Computed values

Compound, Symmetry, Functional, Mean atomic volume [Å³/atom], expt.
WRh4Pt4, P1, r2SCAN, 14.6, -
tetragonal MnPb₂O₄, P4̄2₁c, r2SCANh, 15.1, volume 14.98 Å³/atom (diffraction)
Zn2Pb2BiAsSb2, P1, PBEsol, 31.4, -
Na2ThPuTe4, P2/m, r2SCAN+rVV10, 32.6, -
C24H32N10NiO10, P-1, r2SCAN+rVV10, 8.9, -
orthorhombic HfCrCN, Fdd2, r2SCAN, 10.8, -
CoAgZn6, P4/mmm, r2SCAN, 13.8, -
orthorhombic Cr₃B₄, Immm, PBEsol, 7.8, volume 8.20 Å³/atom (diffraction)